Simulation summary

| Compound | Space group | Case | Method | Remark | Result | expt. |
|---|---|---|---|---|---|---|
| ordered Cd0.5Hg0.25Zn0.25Se0.75S0.25 | Pmm2, #25 | - | PBEsol | - | mean atomic volume 25.8 Å^3/atom | - |
| zinc-blende ZnSe | F-43m | vacancy of Se next to interstitial H | HSE06 | - | metastable (0/−) acceptor level above the valence band 1.56 eV; metastable (0/−) acceptor level below the conduction band 0.85 eV | - |
| Hf5O2N5 | C2/m, #12 | - | LDA | - | heat of formation -2.43 eV per atom | - |
| LuCu5 | P6/mmm, #191 | on the lattice of LuNi5 | PBEsol | - | N(E) within ~0.2 eV of EF 0.501 states/eV per atom | - |
| Ag2SnSe3 | Imm2 | (010) surface, 12.6 Å film | HSE06 | doubtful | surface EA 5.04 eV | - |
| La2ScZnO | P4/mmm, #123 | - | r2SCAN | - | wavelength of the dip in reflectivity 720 nm; minimum reflectance of the dip 51 % | - |
| Tl2Hg3S4 | C2/c | (100) surface, ending in TlS over S, from the bulk band edges | HSE06 | - | surface EA 3.47 eV | - |
| BaCu | P6_3/mmc, #194 | - | r²SCAN+rVV10 | - | heat of formation -0.02 eV per atom | - |
| Pt2AuAl | P4/mmm, #123 | - | r2SCAN | - | density of states at the Fermi energy including spin-orbit interaction 0.16 per eV per atom | - |
| PtS | P4_2/m, #84 | Mo_Pt (site 3 of 3), 1 in 16 | SCAN+rVV10 | - | calculated largest eigenvalue gap in the neighborhood of the Fermi level 0.206 eV; calculated energy of the lowest unoccupied state relative to the highest occupied state 0.000 eV | undoped PtS (P42/mmc): optical gap 1.4 eV (at an unstated temperature, by diffuse reflectance) |
| ordered Ba0.75Sr0.125Ca0.125 | Amm2, #38 | - | r2SCAN | - | plasma frequency ωp 1.14 eV; √⟨v_F²⟩ 2.04 ×10⁵ m/s; minimum plasma frequency 1.09 eV; maximum plasma energy ħω_p 1.18 eV | - |
| MnCo5Ga2 | I4/mmm, #139 | - | PBEsol+DMFT at 600 K with a fixed double counting, paramagnetic | - | energy gap from paramagnetic DMFT 0.0 eV; highest DMFT-calculated instantaneous local moment along the quantization axis 3.55 μ_B; maximum single-axis long-lived local moment of the paramagnetic phase from DMFT 3.34 μ_B | - |
| Ti3Zn2CuGa6 | C2/m, #12 | - | HSE06 | - | speed of sound (shear waves, polycrystal) 3.329 km/s; Debye temperature derived from elastic moduli 447.0 K | - |
| ScInS2 | R-3m, #166 | Cd_In, 1 in 7 | HSE06 | doubtful: it includes the strain energy of another functional's geometry | substitution energy 0.85 eV | - |
| Y2AgAuS4 | P-6m2 | - | r²SCAN+rVV10 | - | average partial charge on silver by Bader partitioning 0.37 e; average partial charge on yttrium by Bader partitioning 2.05 e; average partial charge on gold by Bader partitioning 0.17 e; average partial charge on sulfur by Bader partitioning -1.16 e | - |
| Ca6ZrO8(1 1 1) | Fm-3m, #225 | - | r2SCAN | - | γ_surf 1.58 J/m2 | - |
| KY3F10 | Fm-3m, #225 | - | r2SCAN | without LO-TO splitting | ω_max(Γ) 500 cm⁻¹ | - |
| C11H11ClN2O2S | P-1, #2 | - | r²SCAN+rVV10 | - | B/G ratio 2.52; speed of sound (longitudinal) 3.48 km/s; transverse acoustic velocity 1.77 km/s; average elastic wave velocity vm 1.99 km/s; Debye temperature 273 K; minimum lattice contribution to the thermal conductivity 0.83 W m-1 K-1 | - |
| Pt6Ni2Al | - | (001) film, about 8 Å thick (on the ordered crystal's own axes) | r2SCAN | - | N(E) within ~0.2 eV of EF 0.952 states/eV per atom; spin polarization around the Fermi energy -26.69 %; largest atomic spin magnetic moment 0.855 μ_B | - |
| Zn2Ga3Sn | Cmcm, #63 | - | r2SCAN | - | Zn 3d partial density of states at the Fermi level per eV per Zn atom 0.013; Ga 4s partial density of states at the Fermi level per eV per Ga atom 0.11; Ga 4p partial density of states at the Fermi level per eV per Ga atom 0.28; Sn 5s partial density of states at the Fermi level per eV per Sn atom 0.081; Sn 5p partial density of states at the Fermi level per eV per Sn atom 0.44 | - |
| rhombohedral Ga2O3(01-12) with an AlGa3N4(010) [wurtzite (11-20)] overlayer | - | - | r²SCAN+rVV10 | - | work of separation 3.24 J/m2; shortest distance across the interface 1.82 Å; interface dipole Δ -0.378 eV | - |
| SnMo3S6Te2 | P3m1, #156 | - | r²SCAN+D3(BJ) | - | min. optical phonon freq. at Γ (imag. as negative) 10.42 cm⁻¹ | - |
| AgCuRuO4 | Imma, #74 | - | r2SCAN | - | shear modulus G 29.0 GPa; Young's modulus (Y) 81.0 GPa; Poisson's ratio σ 0.40; ρ_calc 6.60 g/cc; modulus of hydrostatic compression 127 GPa; Ranganathan–Ostoja-Starzewski anisotropy index 3.3 | - |
| KLiMgSe2 | I-4m2 | - | r2SCAN | - | cell parameter a 4.246 Å; unit-cell edge length c 13.89 Å; ρ_calc 3.027 g/cc; ⟨dNN⟩ 2.782 Å | - |